First-principles data

## CoTiO3 (cobalt(II) titanate) in R-3, T = 600 K
r2SCAN+U results
lattice thermal conductivity within one 100 nm grain (a): 3.9 W/(m K)
lattice thermal conductivity within one 100 nm grain (b): 3.9 W/(m K)
lattice thermal conductivity within one 100 nm grain (c): 3.6 W/(m K)

## Cu3Ag7 in Cm
r2SCAN results
mean Bader charge (Cu): 0.07 e
mean Bader charge (Ag): -0.03 e

## MgAg6Zn8 in R-3
r2SCAN results
volume: 17 Å³ per atom

## ordered VSe1.5S0.5 in P-6m2
r2SCAN+rVV10 results
mean Bader charge (V): 1.40 e
mean Bader charge (Se): -0.67 e
mean Bader charge (S): -0.79 e

## AgAuCl4 (silver tetrachloroaurate) in C2/c
optB86b-vdW results
volume: 24 Å³ per atom
expt.: volume 24.88 Å³/atom (diffraction)

## Cs2HfIBr5 in I4mm
r2SCAN+rVV10 results
mean Bader charge (Cs): 0.86 e
mean Bader charge (Hf): 2.29 e
mean Bader charge (I): -0.62 e
mean Bader charge (Br): -0.68 e

## Mg5RhPt4 in P4/mmm
r2SCAN results
nearest neighbours (Mg–Rh): 2.67 Å
nearest neighbours (Mg–Pt): 2.71 Å

## RbTaOI4 in C2
r2SCAN+rVV10 results
energy above hull: 25 meV/atom
cohesive energy: 3.92 eV/atom
density: 5.60 g/cm³
formation energy with spin-orbit coupling: -1.363 eV/atom

## Y5As4Se in Immm
r2SCAN results
remark: metallic, and in good metals electrons carry most of the heat
bulk over shear modulus: 1.44
longitudinal sound speed: 5.34 km/s
transverse sound speed: 3.21 km/s
mean sound speed: 3.55 km/s
Debye temperature: 363 K
minimum lattice thermal conductivity: 0.77 W/(m K)

## C14H9Cu2N5S2 in P21
r2SCAN+rVV10 results
computed layer band gap: 1.07 eV
computed layer least direct gap: 1.19 eV

## C14H12N2O6 in P21/c
r2SCAN+rVV10 results
hole mass (at 6° from a): 2.2 m_e
hole mass (at 6° from the normal to the ab plane): 23 m_e
hole mass (along b): 24 m_e

## beta-molybdenum disilicide in P6222, substitutional Al on the Si site (Al_{Si}), in the growth limit that most favours this defect
r2SCAN with HSE06 band edges results
remark: Its formation energy is below zero at every Fermi level, so either the crystal takes up this defect in bulk, or a competing phase that would limit it isn't listed
formation energy with Fermi level at valence band top (charge 0): -0.31 eV
formation energy with Fermi level at valence band top (charge -1): -0.31 eV

## SrMoAsO6 in P312
HSE06 results
computed band gap: 2.1 eV

## AgCuCdSiTe4 in I-4
r2SCAN with spin–orbit coupling results
valence split off energy: 0.54 eV
valence spin splitting: 1 meV
valence spin splitting coefficient α: 0.19 eV Å
conduction spin splitting: 0.00 meV
conduction spin splitting coefficient α: 0.12 eV Å

## NiIn3 in Cmcm
r2SCAN results
plasma frequency: 5.56 eV
rms Fermi velocity: 8.73 ×10⁵ m/s
resistivity times mean free path: 14.8 ×10⁻¹⁶ Ω m²
lowest plasma frequency: 5.15 eV
highest plasma frequency: 6.00 eV
resistivity times mean free path along best axis: 12.6 ×10⁻¹⁶ Ω m²

## FeS (iron(II) sulfide) in P4/nmm, uniaxial [100] strain of -1%
LDA results
density of states within about 0.2 eV of the Fermi level: 0.530 states/eV per atom
mean Fermi velocity: 3.109 10⁵ m/s
energy relative to the unstrained cell: 0.430 meV/atom
uniaxial stress, positive in tension: -0.873 GPa

## Y2UPuO8 in Pmmm
r2SCAN+U results
electrons per atom (filled shells, Y 4d): 1.1
band centre from the valence band top (filled shells, Y 4d): -3.33 eV
electrons per atom (filled shells, U 6d): 1.6
band centre from the valence band top (filled shells, U 6d): -4.39 eV
electrons per atom (filled shells, U 5f): 2.4
band centre from the valence band top (filled shells, U 5f): -2.55 eV

## NiRh2Ir9 in P4/mmm
r2SCAN results
magnetisation: 0.14 T
spin polarisation at Fermi level: 13 %

## TiNiAs2 in Pnma
r2SCAN results
volume: 15 Å³ per atom

## Rb3CaMn2F9 in P-3m1
r2SCAN+U results
largest spin moment within a sphere: 4.25 μB

## CuV2O6 (copper metavanadate) in P-1, uniaxial [001] strain of +1%, laterally clamped
PBEsol results
lowest optical phonon at the zone centre (negative if imaginary): 98.29 cm⁻¹

## Nb2Fe in I4/mcm
r2SCAN results
remark: metallic, and in good metals electrons carry most of the heat
bulk over shear modulus: 3.30
longitudinal sound speed: 5.46 km/s
transverse sound speed: 2.54 km/s
mean sound speed: 2.86 km/s
Debye temperature: 338 K
minimum lattice thermal conductivity: 0.93 W/(m K)

## Cd2Zn4(NH2)3F9 in P21, (001) surface
r2SCAN results
surface energy: 0.3 J/m²

## PbH2S2 in P-3m1
r2SCAN+rVV10+SOC results
computed smallest direct gap: 2.438 eV